When orthorhombic Cu$_{10}$YBa (Pmmm) is calculated with DFT (r2SCAN), the volume is 15.6 Å³ per atom.

We ran MACE-MPA-0 (machine-learned potential) on trigonal ordered Rb$_{0.5}$K$_{1.5}$NaP (P3m1) and found that its volume is 31.3 Å³ per atom.

We ran DFT (r2SCAN) on CdZnSnO4 (Pmma) (-3% uniaxial strain along [001]) and found that its volume is 12.8 Å³ per atom.

We ran r2SCAN+U+rVV10 on CoI2·2H2O (P-1) and found that its volume is 16.3 Å³ per atom.

We ran DFT (PBEsol) on Ti2W2Co2CuAg (Pm) (1 + 1 superlattice) and found that its volume is 13.9 Å³ per atom.

When monoclinic Sc$_2$H$_2$O$_2$SeS (Pm) is calculated with DFT (r2SCAN), the volume is 15.3 Å³ per atom.

When monoclinic ZnP$_4$O$_{11}$ (P2$_1$/c) is calculated with DFT (r2SCAN), the volume is 13.0 Å³ per atom. Measurements on ZnP4O11 (P21/c) find a volume of 12.82 Å³/atom (diffraction).

We ran TM on Ti2IrAl3 (R-3m) and found that its volume is 15.2 Å³ per atom.